First-principles data

1. CoCuAl2 (P4/mmm), on the lattice of TiCuAl2: PBEsol+DMFT Sommerfeld coefficient γ 12.244 mJ/(mol K²)
2. intermetallic WCo4Al(10-10) surface (P-3m1, trigonal), 8.0 Å film: PBEsol+DMFT Sommerfeld coefficient γ 42.948 mJ/(mol K²)
3. intermetallic IrNi6Cu5 (Immm, orthorhombic): PBEsol+DMFT Sommerfeld coefficient γ 70.86 mJ/(mol K²)
4. intermetallic Ti2Al3 (Fmmm, orthorhombic): PBEsol+DMFT Sommerfeld coefficient γ 8.885 mJ/(mol K²)
5. intermetallic CoAu5 (P4/mmm, tetragonal), -0.75% biaxial strain in the (001) plane: PBEsol+DMFT Sommerfeld coefficient γ 91.98 mJ/(mol K²)
6. intermetallic ZrTiCo2 (P4/mmm, tetragonal), P4/mmm order with 33% unlike pairs: PBEsol+DMFT (remark: doubtful: the result may owe much to the strain of another method's geometry) Sommerfeld coefficient γ 12.724 mJ/(mol K²)
7. VHf2S2Se4 (P-3m1, trigonal): PBEsol+DMFT Sommerfeld coefficient γ 29.367 mJ/(mol K²)
8. intermetallic PtNiAl2 (Cm, monoclinic): PBEsol+DMFT Sommerfeld coefficient γ 2.072 mJ/(mol K²)
9. Ir8Fe (I4/mmm): PBEsol+DMFT Sommerfeld coefficient γ 27.549 mJ/(mol K²)
10. Ti3GaB (Pm-3m): PBEsol+DMFT Sommerfeld coefficient γ 9.025 mJ/(mol K²)
11. Cu2SnGaP4 (copper tin gallium phosphide) (I-4, tetragonal): PBEsol+DMFT Sommerfeld coefficient γ 9.424 mJ/(mol K²)
12. Ti3NO2 (P-3m1, trigonal): PBEsol+DMFT Sommerfeld coefficient γ 10.638 mJ/(mol K²)
13. ZnRhTe (zinc rhodium telluride) (F-43m, cubic): PBEsol+DMFT Sommerfeld coefficient γ 3.333 mJ/(mol K²)
14. ZrCoSn (P-62m): PBEsol+DMFT Sommerfeld coefficient γ 2.607 mJ/(mol K²)
15. HfNbTi2N2 (hafnium niobium titanium nitride) (Pm, monoclinic): PBEsol+DMFT Sommerfeld coefficient γ 7.518 mJ/(mol K²)
16. intermetallic Rh7Co (Fm-3m, cubic): PBEsol+DMFT (remark: not the ground state) Sommerfeld coefficient γ 46.424 mJ/(mol K²)
17. intermetallic Ni8Al (I4/mmm, tetragonal): PBEsol+DMFT Sommerfeld coefficient γ 84.231 mJ/(mol K²)
18. Pd3Ni7 (C2/m), (100) surface, 12.7 Å film: PBEsol+DMFT Sommerfeld coefficient γ 248.9 mJ/(mol K²)
19. intermetallic CrFeIr2 (Pmmm, orthorhombic), +3% biaxial strain in the (001) plane: PBEsol+DMFT Sommerfeld coefficient γ 45.96 mJ/(mol K²)
20. Ni3Se (nickel selenide) (Cmcm, orthorhombic), on the lattice of Pd3Se: PBEsol+DMFT Sommerfeld coefficient γ 125.08 mJ/(mol K²)
21. Ta3NbTi2C6 (tantalum niobium titanium carbide) (P3m1, trigonal): PBEsol+DMFT Sommerfeld coefficient γ 9.07 mJ/(mol K²)
22. MoP (P-6m2): PBEsol+DMFT Sommerfeld coefficient γ 2.000 mJ/(mol K²) [experiment: Sommerfeld coefficient 2.38 mJ/(mol K²) (from the heat capacity, on a single crystal)]
23. CrNiP (chromium nickel phosphide) (Pnma, orthorhombic): PBEsol+DMFT (remark: not the ground state) Sommerfeld coefficient γ 33.90 mJ/(mol K²)
24. intermetallic IrRhNi2 (I-4m2, tetragonal): PBEsol+DMFT Sommerfeld coefficient γ 16.252 mJ/(mol K²)